Values from experiment

Researchers measured HoH3 (HoH3 type, P-3c1, Z = 6) and found that its volume of the conventional unit cell is 226 Å³. Researchers measured Ni (Fm-3m, 4 atoms per cell, powder XRD) and found that its volume of the conventional unit cell is 44 Å³. Researchers measured CeRh2Si2 (ThCr2Si2-type tetragonal, I4/mmm, 10 atoms per cell, literature value) and found that its volume of the conventional unit cell is 170 Å³. When Zn8Au5 (I-43m, 52 atoms per cell, diffraction) is measured, the volume of the conventional unit cell is 797 Å³. Researchers measured Na2V3O7 (P31c, Z = 6, diffraction) and found that its volume of the conventional unit cell is 979 Å³. Researchers measured FeH2SO5 (C2/c, 36 atoms per cell, 298 K, diffraction) and found that its volume of the conventional unit cell is 364 Å³. Researchers measured VRu (P4/mmm, 2 atoms per cell, diffraction) and found that its volume of the conventional unit cell is 27 Å³. When Ti2AlN (MAX phase, P63/mmc, 8 atoms per cell) is measured, the volume of the conventional unit cell is 105 Å³. When Mn2NiSn (F-43m, 16 atoms per cell) is measured, the volume of the conventional unit cell is 227 Å³. When CsMnH4Cl3O2 (Pcca, 44 atoms per cell, 293 K, diffraction) is measured, the volume of the conventional unit cell is 750 Å³. When La3Al (Pm-3m, 4 atoms per cell, single crystal, 300 K, single-crystal X-ray diffraction) is measured, the volume of the conventional unit cell is 130 Å³. When YIrGe (Pnma, Z = 4, Guinier powder X-ray diffraction) is measured, the volume of the conventional unit cell is 222 Å³. When Ti2N (rutile, P42/mnm, Z = 2) is measured, the volume of the conventional unit cell is 74 Å³. When As3Ir (Im-3, Z = 8, diffraction) is measured, the volume of the conventional unit cell is 607 Å³. When Sr3Ru2O7 (Sr3Ti2O7 type, I4/mmm, Z = 2) is measured, the volume of the conventional unit cell is 311 Å³. Researchers measured Al7C3N3 (P63mc, Z = 2, diffraction) and found that its volume of the conventional unit cell is 286 Å³. Researchers measured Dy2Tc2O7 (pyrochlore, Fd-3m, 88 atoms per cell) and found that its volume of the conventional unit cell is 1080 Å³. Researchers measured HfFeGe (ZrNiAl type, P-62m, 9 atoms per cell, X-ray diffraction) and found that its volume of the conventional unit cell is 139 Å³. When LiCa4(BN2)3 (cubic, Im-3m, Z = 2) is measured, the volume of the conventional unit cell is 360 Å³. Researchers measured C5H6O4N2 (P212121, Z = 4, 173 K, diffraction) and found that its volume of the conventional unit cell is 609 Å³. Researchers measured OsSe2 (C2 (pyrite type), Pa-3, Z = 4) and found that its volume of the conventional unit cell is 208 Å³. When Nb3TlVCl11 (Pnma, 64 atoms per cell, 293 K, diffraction) is measured, the volume of the conventional unit cell is 1480 Å³. When PrNi2Ge2 (I4/mmm, Z = 2, diffraction) is measured, the volume of the conventional unit cell is 168 Å³. Researchers measured NdH6C3O9 (P-1, 38 atoms per cell, 293 K, diffraction) and found that its volume of the conventional unit cell is 394 Å³.